Co2TaGa [Fm-3m]; r2SCAN; ε″ (interband, 0.5 eV) 9.6; ε″ (interband, 0.75 eV) 10; ε″ (interband, 1 eV) 11; ε″ (interband, 1.25 eV) 11; ε″ (interband, 1.5 eV) 9.8; ε″ (interband, 2 eV) 11
Hf$_{3}$Pd$_{12}$Zn [P4/mmm]; r2SCAN; magnetic moment 0.00 μ_B/atom
YBi$_{15}$Ti$_{12}$O$_{48}$ [P1]; r2SCAN shifted to the HSE06 gap + SOC; optical absorption edge at 1 μm⁻¹ (direct transitions only) 4.02 eV; theoretical absorption onset energy minus bandgap 0.39 eV; optical absorption edge at 10 μm⁻¹ (direct transitions only) 4.33 eV; α$_{direct}$ at λ = 589 nm 0.00 per μm; theoretical maximum power conversion efficiency of a 0.5 μm thick solar cell from direct absorption 0.1 %
ZnSe/Hg$_{0.3125}$Zn$_{0.6875}$S$_{0.5625}$Se$_{0.4375}$, (110) orientation, at the in-plane lattice constant of GaAs; HSE06 + SOC; conduction band lineup (second layer measured from the first layer) -0.668 eV; valence band lineup (first layer measured from the second layer) 0.004 eV; theoretical bandgap of the first layer 2.318 eV; theoretical bandgap of the second layer 1.654 eV
Mn$_{2}$Ga$_{3}$ [Cmmm]; r2SCAN; crystallographic density D$_{x}$ 7.20 g/cm3; E$_{hull}$ (compound itself excluded from the hull) 36 meV per atom; cohesive energy E$_{c}$ 3.16 eV atom⁻¹; DOS(E$_{F}$) 0.38 per eV per atom
C$_{14}$H$_{14}$Cl$_{2}$N$_{2}$OZn [P-1]; r2SCAN+D3(BJ)-ATM; volume 10.7 A^3/atom [measured: volume 11.29 Å³/atom (293 K, diffraction)]
LaMg6Ga2 [P4/mmm]; r2SCAN; L* 88; color coordinate a* 0.00; CIELAB b* -2; chroma C* 2
HfZrNi2Cu2In2 [P-4m2]; r2SCAN; per-atom electron population of the occupied Cu(3d) states 9.7; mean energy of the filled copper 3d states measured from the Fermi level -3.48 eV; per-atom electron population of the occupied In(5s) states 1.1; mean energy of the filled indium 5s states measured from the Fermi level -6.75 eV; per-atom electron population of the occupied In(5p) states 2.7; mean energy of the filled indium 5p states measured from the Fermi level -3.18 eV
Sr$_{3}$In$_{2}$As$_{4}$ [C2/c]; r2SCAN+rVV10; vibrational free energy at 50 K 22 meV per atom; vibrational free energy at 100 K 16 meV per atom; vibrational free energy at 200 K -10 meV per atom; vibrational free energy at 298 K -47 meV per atom; vibrational free energy at 600 K -205 meV per atom; vibrational free energy at 1000 K -474 meV per atom
zirconium orthosilicate [I4$_{1}$/amd]; G0W0@r2SCAN; offset of the lowest direct bandgap above the fundamental bandgap in one-shot GW before excitonic corrections 0.28 eV
La$_{2}$Ir$_{3}$GaGe$_{4}$ [P-4m2]; r2SCAN; L* 73; color coordinate a* 5; CIELAB b* 3; chroma C* 6
RbCuInCl$_{6}$ [C2]; r2SCAN+rVV10; theoretical band gap 1.15 eV
C$_{45}$H$_{27}$EuO$_{6}$ [P1]; r2SCAN+rVV10; theoretical band gap 0.00 eV
Mg$_{2}$HgS$_{3}$ [Fdd2], F incorporated on the S sublattice (F$_\text{S}$), 16b lattice site, (x, y, z) = (0.01, 0.08, 0.88), growth limit where this defect forms most easily; r2SCAN with HSE06 band edges; formation energy in the +1 charge state with the Fermi level at the valence band maximum -0.62 eV; formation energy in the -1 charge state with the Fermi level at the valence band maximum 3.30 eV; formation energy in the -2 charge state with the Fermi level at the valence band maximum 6.64 eV; formation energy in the -3 charge state with the Fermi level at the valence band maximum 9.59 eV
Zn$_{2}$ZrTiTe$_{6}$ [Pm]; r2SCAN+rVV10; E$_{hull}$ (compound itself excluded from the hull) 31 meV per atom; cohesive energy E$_{c}$ 3.68 eV atom⁻¹; DOS(E$_{F}$) 0.17 per eV per atom
In4P3As [P3m1]; r2SCAN (remark: without LO-TO splitting); maximum zone-center phonon frequency (no LO-TO splitting) 332 cm-1
Ra$_{3}$Am$_{2}$O$_{5}$Te [Pmmm]; r2SCAN; effective hole mass parallel to b 3.4 mₑ
CsRbAgBi [Ama2]; r2SCAN+rVV10; energy above hull (E$_{hull}$) 10 meV per atom; cohesive energy E$_{c}$ 2.23 eV atom⁻¹; crystallographic density D$_{x}$ 5.46 g/cm3; formation energy per atom including spin-orbit coupling -0.390 eV atom⁻¹
Cs$_{3}$K$_{2}$VF$_{9}$ [C2/m]; HSE06; largest sphere-integrated V moment magnitude 0.78 Bohr magnetons
TaNb$_{12}$Pd$_{3}$ [Pmmm]; r2SCAN; V$_{zz}$ at the Ta nucleus -2.97 ×10²¹ V/m²; η of the EFG at Ta 0.94; absolute value of the nuclear quadrupole coupling constant of tantalum 228 MHz; highest-frequency Ta NQR line 44.2 MHz
K$_{5}$CuSbAs [R3m]; HSE06; minimum optical phonon frequency ω$_{min}$ at the Γ point (imaginary modes negative) 41.76 cm-1
BaNb$_{2}$V$_{2}$O$_{11}$ [R-3m], electron carriers; r2SCAN + SOC; peak relaxation-time-normalized power factor at 300 K with S at least 100 μV K⁻¹ in absolute value 7.6 ×10¹⁰ W/(m K² s)
2H-tungsten disulphide [P6$_{3}$/mmc], isolated sheet, thickness of 4 layers; rev-vdW-DF2; surface ionization energy 5.38 eV [measured: WS2 (R3m): surface ionisation energy 5.74 eV (film, 1 layer)]
PtAlF$_{6}$ [C2/m]; SevenNet-l3i5 (machine-learned potential) (remark: doubtful: it includes the strain energy of another functional's geometry); formation energy from the elements -2.27 eV atom⁻¹